{"compound": "ScTaO2F4", "space_group": "Amm2", "method": "r2SCAN+rVV10", "volume [Å³ per atom]": 15.5}
{"compound": "FeO", "space_group": "Fm-3m", "method": "r2SCAN", "volume [Å³ per atom]": 9.7, "measured": "volume 10.12 Å³/atom (298 K, diffraction)"}
{"compound": "WC₃O₈", "space_group": "C2", "method": "PBE", "volume [Å³ per atom]": 9.7}
{"compound": "mixed-valence perovskite CsAuBr₃", "method": "r2SCAN", "volume [Å³ per atom]": 34.9}
{"compound": "TiTaNbAl₅", "space_group": "P4/mmm", "method": "PET-OMAD-S (machine-learned potential)", "volume [Å³ per atom]": 16.0}
{"compound": "NbOs₃", "space_group": "Pm-3m", "method": "r2SCAN", "volume [Å³ per atom]": 14.9}
{"compound": "Al₂Ti", "space_group": "Immm", "method": "EAM (force field)", "remark": "doubtful: it relaxed to a cell whose proportions differ from the given one's by over 8%", "volume [Å³ per atom]": 17.3, "measured": "Al2Ti (Cmmm): volume 16.09 Å³/atom (diffraction)"}
{"compound": "ordered Zn₀.₂Cd₀.₈S₀.₈Te₀.₂", "space_group": "I-4m2", "method": "Stillinger-Weber (force field)", "volume [Å³ per atom]": 25.3}
{"compound": "wurtzite ZnS", "space_group": "P63mc", "method": "PBEsol", "volume [Å³ per atom]": 19.2, "measured": "volume 19.81 Å³/atom (diffraction)"}
{"compound": "K₂PdSe₂", "space_group": "Immm", "method": "r2SCAN+rVV10", "volume [Å³ per atom]": 26.4}
{"compound": "NbRh", "space_group": "P6₃/mmc", "method": "PW91", "volume [Å³ per atom]": 18.2, "measured": "NbRh (P4/mmm): volume 15.38 Å³/atom (diffraction)"}
{"compound": "Zr₂SnN", "space_group": "P6₃/mmc", "method": "r2SCAN", "volume [Å³ per atom]": 17.3}
{"compound": "rutile RhO₂", "system": "under 6 GPa", "method": "r2SCAN", "volume [Å³ per atom]": 10.1}
{"compound": "AgTiF₆", "space_group": "P-1", "method": "r2SCAN", "volume [Å³ per atom]": 13.8, "measured": "volume 14.10 Å³/atom (diffraction)"}
{"compound": "ScRh₂Al", "space_group": "Fm-3m", "method": "PBEsol", "volume [Å³ per atom]": 14.6}
{"compound": "BaSbF₅", "space_group": "Pbcm", "method": "r2SCAN", "volume [Å³ per atom]": 17.6, "measured": "volume 17.44 Å³/atom (diffraction)"}